Calculations on Fr2YInCl6 (Fm-3m, No. 225) with r²SCAN with spin–orbit coupling yield a valence spin splitting of 0.00 meV, a valence spin splitting coefficient α of 0.00 eV Å, a conduction spin splitting of 0.00 meV and a conduction spin splitting coefficient α of 0.00 eV Å.
With DFT-HSE06, we obtain for TlCuAsCl6 (C2, No. 5) a calculated least direct gap of 2.08 eV and a calculated band gap with spin-orbit coupling of 1.97 eV.
With r²SCAN+rVV10, we obtain for Fr2ThSe3 (C2/m) an energy above hull of 0.0 meV/atom, a density of 6.53 g/cm³ and a formation energy with spin-orbit coupling of -1.760 eV/atom.
Measurements on unstrained BN (phase not stated) find a band gap of 6.4 eV (300 K, indirect). Calculations on BN (Fmm2, No. 42) (+1.5% shear strain between [100] and [010]) with N12-SX yield a calculated band gap of 4.75 eV.
With DFT-r2SCAN, we obtain for ZnSbF6 (R-3, No. 148) a mean Bader charge (Zn) of 1.55 e, a mean Bader charge (Sb) of 2.83 e and a mean Bader charge (F) of -0.73 e.
With PET-OMAD-S (machine-learned potential), we obtain for Au3Bi3Te5Se (Cm) an energy of formation of -0.06 eV per atom.
With DFT-r2SCAN, we obtain for K2NiF4-type Ba2ZrO4 (+1% uniaxial strain along [100]) (remark: doubtful: two programs disagree under PBEsol) a shortest distance from Ba to its first shell of neighbours of 2.623 Å.
Calculations on Zr4SnC2As (P-6m2, No. 187) with DFT-r2SCAN yield an elastic constant (C11) of 261 GPa, an elastic constant (C12) of 80.1 GPa, an elastic constant (C13) of 97.0 GPa, an elastic constant (C33) of 279 GPa and an elastic constant (C44) of 109 GPa.
Calculations on La2Ga3Al2 (Cmcm, No. 63) with DFT-r2SCAN yield a plasma frequency of 3.03 eV, a rms Fermi velocity of 4.56 ×10⁵ m/s, a resistivity times mean free path of 26.2 ×10⁻¹⁶ Ω m², a lowest plasma frequency of 2.72 eV, a highest plasma frequency of 3.47 eV and a resistivity times mean free path along best axis of 19.5 ×10⁻¹⁶ Ω m².
Calculations on SrNi(PO4)2 (C2/m, No. 12) with r²SCAN with spin–orbit coupling yield a r2SCAN gap with the coupling of 0.81 eV.
With DFT-r2SCAN, we obtain for Sr3Zn3Al8 (Immm, No. 71) an interband ε2 (3 eV) of 16 and an interband ε2 (5 eV) of 3.8.
With r²SCAN+rVV10, we obtain for PdNpBr6 (C2/m) a sizes of spin moments (with spin-orbit coupling, Np) of 2.80 μB.
As measured, Sr3Ti2O7 (I4/mmm) has an electronic permittivity of 4.7 (powder, infrared reflectivity fit). Calculations on Ruddlesden–Popper Sr3Ti2O7 (I4/mmm) with DFT-r2SCAN yield an electronic permittivity by r2SCAN of 4.90.
Calculations on MgCrO(PO4) (C2/c, No. 15) with r²SCAN+U yield an energy above hull of 104 meV/atom and a density of 3.48 g/cm³.
With DFT-r2SCAN, we obtain for Ag3RuF6 (P2_1/c, No. 14) a site moments (Ru) of 0.64 μB.
With DFT-PBEsol, we obtain for Ta2GaC MAX phase a density of states within about 0.2 eV of the Fermi level of 0.380 states/eV per atom.
With DFT-r2SCAN, we obtain for Mn4FeAl5 (C2/m, No. 12) an energy of formation of -0.31 eV per atom.
In experiments on TlBr (Pm-3m), the volume is 31.52 Å³/atom (diffraction). Calculations on rock-salt TlBr (Fm-3m, No. 225) with optB88-vdW yield a volume of 37.4 Å³ per atom.
With DFT (LDA), we obtain for ZrMoN (P4/nmm) a density of 8.61 g/cm³, an energy above competing phases of 27 meV/atom and a states at Fermi level of 0.41 per eV per atom.
With DFT-r2SCAN, we obtain for Ca3Au2Sn3 (Cmcm, No. 63) a states at the Fermi level of 0.35 per eV per atom.
Calculations on Sb4S5 (P2_1, No. 4) with HSE06+D3(BJ) yield a calculated band gap of 2.05 eV.
With DFT (LDA), we obtain for HfRhIrSn (F-43m, No. 216) a lowest optical phonon at the zone centre (negative if imaginary) of 57.21 cm⁻¹.
Calculations on CoMn2Fe3(PO4)6 (P1) with r²SCAN+U yield an energy of formation of -2.15 eV per atom.
With r²SCAN+rVV10 with HSE06 band edges, we obtain for the GdSb(100) (Fm-3m)/BaZnF4(010) (Cmc2_1) contact (remark: this method failed a lab check: a barrier's change between two metals on one substrate; 4f levels left out) an electron barrier of 0.52 eV and a hole barrier of 6.65 eV.